DFT results

crystal  symmetry  case  functional  result  expt.
MgZnO2  R3m  +1.5% biaxial strain in the (0001) plane, other dimensions held  rigid-ion Morse (force field)  lowest optical phonon frequency at Γ (imaginary shown as negative) 119.2 cm^-1  -
perovskite KMgF3  -  +2.4% isotropic strain within the (001) plane  DFT-PBEsol  lowest optical phonon frequency at Γ (imaginary shown as negative) 125.7 cm^-1; lattice thermal conductivity at room temperature, averaged over x, y and z 4.810 W/m·K; lattice thermal conductivity perpendicular to the c axis at room temperature 4.304 W/m·K; c-axis κ_lat at room temperature 5.824 W/m·K; Tr(κL)/3 at room temperature with zero isotopic mass variance 4.860 W/m·K  unstrained KMgF3 (Pm-3m): thermal conductivity 10 W/(m K) (295 K)
D022 NbAl3  I4/mmm  +2% uniaxial strain along [110], other dimensions held  DFT-PBEsol  lowest optical phonon frequency at Γ (imaginary shown as negative) 169.9 cm^-1  -
W2MoN3  P-6m2  -  PET-MAD-S 1.6 (machine-learned potential)  lowest optical phonon frequency at Γ (imaginary shown as negative) 65.59 cm^-1  -